First-principles data

DFT (r2SCAN) gives Ca2 Mg1 O3 (space group No. 36) a calculated band gap of 4.10 eV.

r2SCAN+rVV10 gives K2CaZnP2 (space group Ibam) a calculated band gap of 1.68 eV.

hybrid DFT (HSE06) gives AuCr4Se8 (space group F-43m) a calculated band gap of 0.00 eV.

hybrid DFT (HSE06) gives Cu2S (space group Pn-3m) a calculated band gap of 2.60 eV. In the lab, Cu2S (phase not stated) shows a band gap of 1.2 eV.

r2SCAN+U gives La2CuCoO6 (space group P21/c) a calculated band gap of 0.63 eV.

optB86b-vdW gives 1T-IrTe2 a calculated band gap of 0.00 eV. Experimentally, IrTe2 (C2/m) has a band gap of 0 eV (a metal, no gap).

DFT (PBEsol) gives Hf1 O4 Zr1 (space group No. 119) a calculated band gap of 4.03 eV.

hybrid DFT (HSE06) gives C13H20O3 (space group No. 2) a calculated band gap of 5.11 eV.

hybrid DFT (HSE06) predicts that Br8 Cr1 Tl5 (space group No. 65) has a calculated band gap of 2.14 eV.

hybrid DFT (HSE06) predicts that Ga2 Sn1 Te1 (space group No. 122) has a calculated band gap of 0.70 eV.

DFT (r2SCAN) predicts that Li2BaAsP (space group I4mm) has a calculated band gap of 0.53 eV.

hybrid DFT (HSE06) gives K5 N3 Ni3 (space group No. 189) a calculated band gap of 0.00 eV.

hybrid DFT (HSE06) predicts that Ag1 Cl6 Li2 Pu1 (space group No. 146) has a calculated band gap of 3.62 eV.

TASK gives DyVO4 (space group I41/amd) a calculated band gap of 0.00 eV. Measurements on it find a band gap of 3.72 eV (powder, diffuse reflectance).

GW (G₀W₀@HSE06) gives O8 Ru1 Ti3 (space group No. 71) a calculated band gap of 1.58 eV.

hybrid DFT (HSE06) gives Sb1 Sc1 Te3 (space group No. 62) a calculated band gap of 1.17 eV.

HSEsol gives Rh7Ag (space group Fm-3m) (+1.2% biaxial strain in the (001) plane) a calculated band gap of 0.00 eV.

DFT (r2SCAN) predicts that Al1 Cu1 (space group No. 59) has a calculated band gap of 0.00 eV. Experimentally, Al1 Cu1 (C2/m) has a band gap of 0 eV (metallic, no gap).

GW (G₀W₀@r2SCAN) gives K2NiF4-type K2FeF4 a calculated band gap of 4.71 eV.

DFT (r2SCAN) gives RuPt2 (space group P63/mmc) a calculated band gap of 0.00 eV.

evGW0@r2SCAN predicts that Sr2BiTaO6 (space group Fm-3m) has a calculated band gap of 3.48 eV.

hybrid DFT (HSE06) predicts that pyrite-type RuS2 (space group Pa-3) has a calculated band gap of 1.95 eV. As measured, it has a band gap of 1.4 eV.

hybrid DFT (HSE06) predicts that Au1 Br3 Cs4 (space group No. 65) has a calculated band gap of 3.96 eV.

DFT (r2SCAN) gives La1 O6 Y3 (space group No. 206) a calculated band gap of 4.53 eV.

hybrid DFT (HSE06) gives Cu3Sb (space group Fm-3m) a calculated band gap of 0.00 eV.

GAM predicts that In3AlP3Bi (space group Cm) has a calculated band gap of 0.00 eV.

B3LYP gives B15 Cu16 S32 Tl1 (space group No. 81) a calculated band gap of 2.88 eV.

hybrid DFT (HSE06) predicts that La2 Mn1 Rh4 Sb3 (space group No. 115) has a calculated band gap of 0.00 eV.

hybrid DFT (HSE06) gives H1 S1 Se1 V1 (space group No. 160) a calculated band gap of 1.41 eV.

DFT (r2SCAN) predicts that NaFe2Mo2O8(OH)·H2O (space group Cm) has a calculated band gap of 0.60 eV.

r2SCAN+rVV10 predicts that Nb2 S5 (space group No. 11) has a calculated band gap of 0.00 eV.

DFT (r2SCAN) gives PdPt7Bi2As2 (space group I4/mmm) a calculated band gap of 0.00 eV.